First-principles data

Crystal & Space group & Case & Theory & Remark & Computed bandgap energy [eV] & measured \\
\hline
Cs$_3$TbTm$_2$Se$_6$ & #12 & - & r2SCAN+rVV10 & 4f levels left out & 2.1 & - \\
C16H12FIO2S & P-1 & - & HSE06 hybrid DFT & - & 4.2 & - \\
C$_{32}$H$_{26}$CoF$_6$N$_4$O$_6$ & #2 & - & HSE06 hybrid DFT & - & 3.1 & - \\
MgZnO2 & P3m1 & +4.5% uniaxial strain along [0001] & HSE06 hybrid DFT & - & 3.4 & MgZnO2 (alloy, P63mc): band gap 4.5 eV (film) \\
HfSn$_2$SeS$_3$ & #62 & - & TASK & - & 1.4 & - \\
SnPbCd$_2$Br$_4$I$_4$ & #2 & - & r2SCAN+rVV10+SOC & - & 2.2 & - \\
Co2PdPtNi5 & Cm & - & HSE06 hybrid DFT & doubtful: the cell isn't fully relaxed & 0.0 & - \\
Tl2YP2S7 & C2/c & - & r2SCAN+rVV10 & - & 2.5 & - \\